Computed values

According to HSE06, TiCuTlTe3 (space group P2_1/m, no. 11) has a calculated bandgap energy of 0.54 eV.

According to PBEsol, Ti4VN5 (space group Immm) has a calculated bandgap energy of 0.00 eV.

At the r2SCAN level, FeWSi (space group Cmcm, no. 63) shows a calculated bandgap energy of 0.00 eV.

At the HSE06 level, ZnGe4S5 (space group P3m1, no. 156) shows a calculated bandgap energy of 1.09 eV.

According to HSEsol, lautite (CuAsS) (space group Pnma, no. 62) has a calculated bandgap energy of 0.50 eV.

At the HSE06 level, RuTeSe (space group Pmn2_1, no. 31) shows a calculated bandgap energy of 1.28 eV.

At the HSE06@PBE level, 19H-silicon carbide (-2.4% biaxial strain in the (0001) plane) shows a calculated bandgap energy of 2.78 eV. In experiments on unstrained SiC (phase not stated), the band gap is 2.86 eV (indirect).

According to HSE06 with spin-orbit coupling, PbSb2Te4 (space group R-3m, no. 166) has a calculated bandgap energy of 0.32 eV.

According to r2SCAN+D3(BJ), cadmium(II) chloride (space group R-3m, no. 166) has a calculated bandgap energy of 4.14 eV. As measured, CdCl2 (R-3m) has a band gap of 6.4 eV (single crystal, near-normal-incidence reflectance).

According to GW (G0W0@PBE), zinc-blende aluminum arsenide (space group F-43m, no. 216) (-2.4% biaxial strain in the (110) plane, other dimensions held) has a calculated bandgap energy of 1.81 eV. Experimentally, unstrained AlAs (F-43m) has a band gap of 2.16 eV.

At the GW (G0W0@PBE) level, rock-salt CaS (space group Fm-3m) (-1.2% uniaxial strain along [001]) shows a calculated bandgap energy of 3.99 eV. Experiment gives unstrained CaS (Fm-3m) a band gap of 4.4 eV (indirect).

At the HSE06 level, CdBaO2 (space group Pnma, no. 62) shows a calculated bandgap energy of 2.26 eV.

At the G0W0 with spin-orbit coupling level, Na2AsH (space group Cmcm, no. 63) shows a calculated bandgap energy of 2.44 eV.

According to HSE06, TlNbOI4 (space group C2) has a calculated bandgap energy of 0.99 eV.

At the PBEsol level, ordered PbS0.5Se0.5 (space group P3m1, no. 156) shows a calculated bandgap energy of 0.00 eV. Experiment gives PbS0.5Se0.5 (alloy, Fm-3m) a band gap of 0.33 eV (300 K).

According to HSE06, SnICl (space group Pnma, no. 62) has a calculated bandgap energy of 3.05 eV.